Computed values

At the r2SCAN+rVV10 level, the (111) surface of Cs2TiS3 [Cmcm] shows a surface energy of 0.30 J/m². According to DFT (r2SCAN), Gd(IO3)3 [P21/c] has an electrons per atom (filled shells, O 2p) of 4.9 and a band centre from the valence band top (filled shells, O 2p) of -2.16 eV. At the DFT (r2SCAN) level, hcp Pd [P63/mmc] shows a log moment slope with log volume of 0.17 and a hydrostatic bulk modulus of 181 GPa. When Pd (Fm-3m) is measured, the bulk modulus is 180.8 GPa (298 K, isothermal). According to rVV10, CuZn2AlTe4 [I-42m] has a theoretical smallest direct gap of 0.766 eV. At the r2SCAN+rVV10 level, the (105) ThSi2-type YSi2 surface [I4_1/amd] shows a work function of 3.90 eV. In experiments on YSi2 (phase not stated), the work function is 3.26 eV. At the HSE06+SOC level, electron transport in Na2Zn2O3 [P2_1/c] shows a Seebeck coefficient at 300 K (doping 1e+18 per cm³) of -344 μV/K, a Seebeck coefficient at 300 K (doping 1e+19 per cm³) of -160 μV/K and a Seebeck coefficient at 300 K (doping 1e+20 per cm³) of -45 μV/K. According to DFT (r2SCAN), CdIn5S8 [F-43m] has a shear modulus of 15 GPa and a Young's modulus of 42 GPa. At the DFT (r2SCAN) level, SrInN [P4/nmm] shows a lattice constant a of 3.885 Å, a lattice constant c of 8.289 Å, a density of 5.746 g/cm³ and a mean distance to the nearest neighbour of 2.229 Å. At the DFT (PBEsol) level, LaCu2Si2 [Fmmm] shows a volume of 16.6 Å³ per atom. According to rVV10, iron at the molybdenum position (next to 4 Se and 2 Te) in TaMoSe3Te [Pmm2] (25% Fe) has a density of states within about 0.4 eV of the Fermi level of 0.537 states/eV per atom. At the DFT (r2SCAN) level, BaYCuS3 [Cmcm] shows a volume of 23.2 Å³ per atom. At the PBEsol+SOC level, ordered W0.25Mo0.75 [Fm-3m] shows a plasma energy of 7.3 eV, a root mean square Fermi speed of 0.75 ×10⁶ m/s, a states of both spins at Fermi level of 0.56 per eV per atom, an electron phonon coupling lambda of 0.38, a transport electron phonon coupling of 0.36 and a phonon energy below which half of the transport coupling lies of 23 meV. At the DFT (r2SCAN) level, Cs2BaCl4 [I4/mmm] (remark: doubtful) shows a hole mass (harmonic mean over directions) of 3.346 m_e. At the DFT (r2SCAN) level, Mg2NiRhSb2 [Ibam] shows a quadrupole coupling size (Sb) of 190 MHz and a highest NQR line (Sb) of 56.9 MHz. At the HSE06+D3 level, ScBr2I [C2/m] (+1.2% biaxial strain in the (001) plane) (remark: doubtful) shows an electron effective mass of 1.36 electron masses. At the DFT (r2SCAN) level, NbO(PO4) [P-4m2] shows a volume of 12.0 Å³ per atom. Experiment gives NbO(PO4) (P4/n) a volume of 11.97 Å³/atom (diffraction).